Cu₂K₃O₄ in Cmcm
functional: DFT (r2SCAN)
elastic constant (C11): 106 GPa
elastic constant (C12): 23.3 GPa
elastic constant (C13): 17.7 GPa
elastic constant (C22): 63.2 GPa
elastic constant (C23): 27.0 GPa
elastic constant (C33): 114 GPa

Ac₃FeO₆ in Cmc2₁
functional: r2SCAN+U shifted to the HSE06 gap
onset of direct absorption at 1 per μm: 4.77 eV
calculated onset above band gap: 0.55 eV
onset of direct absorption at 10 per μm: 4.92 eV
direct absorption at 589 nm: 0.00 per μm
efficiency of an ideal solar cell 0.5 μm thick by direct absorption: 0.0 %

rock-salt NbC in Fm-3m, +1% biaxial strain in the (110) plane
functional: r2SCAN+D3(BJ)
calculated band gap: 0.00 eV
measured: unstrained NbC (Fm-3m): band gap 0 eV (a metal, no gap)

Ga₂LaMgPt₄ in R-3m
functional: DFT (r2SCAN)
field gradient Vzz (La): -10.4 ×10²¹ V/m²
field gradient's asymmetry (La): 0.00
quadrupole coupling size (La): 51.8 MHz
highest NQR line (La): 11.1 MHz
field gradient Vzz (Mg): 0.20 ×10²¹ V/m²
field gradient's asymmetry (Mg): 0.00

Ba₃ClInS₄ in I4/mcm
functional: r2SCAN+rVV10
rms displacement at 298 K (Cl, c): 0.234 Å
rms displacement at 298 K (Cl, perpendicular to c): 0.104 Å

CaGa₂O₄ in Ama2
functional: DFT (r2SCAN)
quadrupole coupling size (Ga): 16.0 MHz
highest NQR line (Ga): 8.89 MHz

MgPt₉Sb₂ in P4/mmm
functional: DFT (r2SCAN)
formation energy: -0.34 eV per atom

GaLaNi₃Pd in P2/m
functional: DFT (r2SCAN)
mean Bader charge (La): 1.50 e
mean Bader charge (Ni): -0.31 e
mean Bader charge (Pd): -0.71 e
mean Bader charge (Ga): 0.14 e

S₂ScZn in R-3m
functional: DFT-PBEsol
bulk modulus: 84 GPa

AuGe5Se4 in I4/mmm
functional: DFT (r2SCAN)
plasma frequency: 4.54 eV
rms Fermi velocity: 9.20 ×10⁵ m/s
resistivity times mean free path: 23.6 ×10⁻¹⁶ Ω m²
lowest plasma frequency: 4.21 eV
highest plasma frequency: 5.13 eV
resistivity times mean free path along best axis: 18.4 ×10⁻¹⁶ Ω m²

RuTi₃W₂ in P4/mmm
functional: hybrid DFT (HSE06)
calculated band gap: 0.00 eV

I₂K in C2/m
functional: r2SCAN+rVV10
nearest neighbours (I–I): 2.82 Å
nearest neighbours (K–I): 3.47 Å

TiZn₂ in P-3m1
functional: DFT (r2SCAN)
density: 6.729 g/cm³
mean distance to the nearest neighbour: 2.641 Å
lattice constant a: 4.320 Å
lattice constant c: 5.456 Å
mean distance from the Ti site to its 14 nearest neighbours: 2.856 Å

MnMo₃Nb₄ in P4/mmm
functional: DFT (r2SCAN)
volume: 16.4 Å³ per atom

SrCa2Te3 in P-3m1, holes
functional: r2SCAN + SOC
Seebeck coefficient at 300 K (doping 1e+18 per cm³): 449 μV/K
Seebeck coefficient at 300 K (doping 1e+19 per cm³): 257 μV/K
Seebeck coefficient at 300 K (doping 1e+20 per cm³): 97 μV/K

InLa₁₄Sn in P4/mmm, Va_{La}⁰ defect (site 1 of 5), 32 atoms/cell
functional: DFT (r2SCAN)
density of states within about 0.4 eV of the Fermi level: 1.366 states/eV per atom

a-SiO₂ with a MoRu metal gate
functional: r2SCAN with HSE06 band edges
remark: a learned potential made the glass; doubtful
hole barrier: 5.132 eV

CuNb₂O₉Sr₃ in C2/m
functional: r2SCAN+U
field gradient Vzz (Cu): -20.0 ×10²¹ V/m²
field gradient's asymmetry (Cu): 0.03
quadrupole coupling size (Cu): 106 MHz
highest NQR line (Cu): 53.1 MHz
field gradient Vzz (Nb): -1.64 ×10²¹ V/m²
field gradient's asymmetry (Nb): 0.39

NiAs-type STi
functional: DFT (r2SCAN)
bulk modulus: 146 GPa

CsCuIrBr6 in C2
functional: r2SCAN+rVV10 shifted to the HSE06 gap
refractive index at 589 nm (along b): 2.10
refractive index at 589 nm (at 9° from c): 1.97
refractive index at 589 nm (nearly perpendicular to the bc plane): 2.16

delafossite CoO₂Pd
functional: DFT (r2SCAN)
lattice constant a: 2.827 Å
lattice constant c: 17.752 Å
measured: a = 2.831, c = 17.746 Å (delafossite 3R, hexagonal setting, powder X-ray diffraction)

CoO in F-43m, spins parallel
functional: r2SCAN+SOC
net magnetic moment: 1.43 μB per atom

Ge₂In₃La₃Mn in P-62m
functional: DFT (r2SCAN)
shear modulus: 40.5 GPa
Young's modulus: 101 GPa
Poisson ratio: 0.24
density: 7.04 g/cm³
hydrostatic bulk modulus: 65.2 GPa
universal anisotropy index: 0.46

CSi₇ in Pmm2
functional: hybrid DFT (HSE06)
calculated smallest direct gap: 0.265 eV

GaPtRh₄ in Cmmm
functional: DFT (r2SCAN)
electrons per atom (filled shells, Rh 4d): 8.2
band centre from the Fermi level (filled shells, Rh 4d): -2.85 eV
electrons per atom (filled shells, Pt 5d): 8.8
band centre from the Fermi level (filled shells, Pt 5d): -3.74 eV
electrons per atom (filled shells, Ga 4s): 1.1
band centre from the Fermi level (filled shells, Ga 4s): -7.43 eV

CdCu₂S₂SiTe₂ in Fmm2
functional: PET-OMat-S (machine-learned potential)
volume: 23.8 Å³ per atom

FMnO in R-3m
functional: r2SCAN+U
remark: elastically unstable
elastic constant (C11): 171 GPa
elastic constant (C12): 148 GPa
elastic constant (C13): 98.7 GPa
elastic constant (C33): 295 GPa
elastic constant (C44): 80.8 GPa
elastic constant (C14): 72.9 GPa

MgCo4P2 in P42/mnm
functional: DFT (r2SCAN)
resistivity times mean free path along worst axis: 21.5 ×10⁻¹⁶ Ω m²

Na₂O₂Sr in P-3m1
functional: hybrid DFT (HSE06)
calculated band gap: 4.24 eV

Zr2As in Pnma
functional: DFT (r2SCAN)
reflectance (450 nm): 45 %
reflectance (550 nm): 48 %
reflectance (633 nm): 52 %
reflectance (650 nm): 52 %

Al₈CaNi₄ in I4/mmm
functional: DFT (r2SCAN)
mean Bader basin volume (Ca): 12.4 Å³
mean Bader basin volume (Ni): 20.6 Å³
mean Bader basin volume (Al): 11.3 Å³

Au₂Ca₅N₄ in P4/ncc
functional: DFT (r2SCAN)
electron density of states mass: 1.5 m_e
effective density of conduction states at 300 K: 4.8e+19 per cm³
distance to the next conduction band: 0.00 eV
hole mass: 4.4 m_e
hole density of states mass: 14 m_e
effective density of valence states at 300 K: 1.4e+21 per cm³